| Crystal | Symmetry | Functional | Result | experimental value |
|---|---|---|---|---|
| β-platinum dioxide (PtO2) | Pnnm, orthorhombic | PET-OMAD-S (machine-learned potential) | mean linear thermal expansion coefficient at 300 K 5.924 10⁻⁶/K; mean Grüneisen parameter at 300 K 1.379; heat capacity at constant pressure at 300 K 54.00 J/(mol K); entropy at 298.15 K 49.65 J/(mol K) | - |
| L12 ZrPt3 | Pm-3m, cubic | r²SCAN | mean linear thermal expansion coefficient at 300 K 8.352 10⁻⁶/K; mean Grüneisen parameter at 300 K 2.475; heat capacity at constant pressure at 300 K 98.36 J/(mol K); entropy at 298.15 K 151.80 J/(mol K) | - |
| SnPt3O8 | C2/m, monoclinic | PET-OMAD-S (machine-learned potential) | mean linear thermal expansion coefficient at 300 K 7.131 10⁻⁶/K; mean Grüneisen parameter at 300 K 1.556; heat capacity at constant pressure at 300 K 219.8 J/(mol K); entropy at 298.15 K 212.6 J/(mol K) | - |
| zircon-type lutetium phosphate (LuPO4) | I41/amd, tetragonal | r²SCAN | mean linear thermal expansion coefficient at 300 K 4.490 10⁻⁶/K; thermal expansion coefficient across the c axis at 300 K 4.222 10⁻⁶/K; thermal expansion coefficient along the c axis at 300 K 5.028 10⁻⁶/K; mean Grüneisen parameter at 300 K 0.906; heat capacity at constant pressure at 300 K 99.12 J/(mol K); entropy at 298.15 K 96.00 J/(mol K) | linear thermal expansion coefficient = 6.2 10⁻⁶/K (zircon, 293 to 1273 K, dilatometer), linear thermal expansion coefficient = 6 10⁻⁶/K (in the basal plane, 298 to 1273 K, high-temperature powder XRD), linear thermal expansion coefficient = 7.2 10⁻⁶/K (along c, 298 to 1273 K, high-temperature powder XRD), heat capacity = 99.72 J/(mol K) (298.15 K, fit to adiabatic and drop calorimetry), standard entropy = 99.72 J/(mol K) (298.15 K, adiabatic calorimetry) |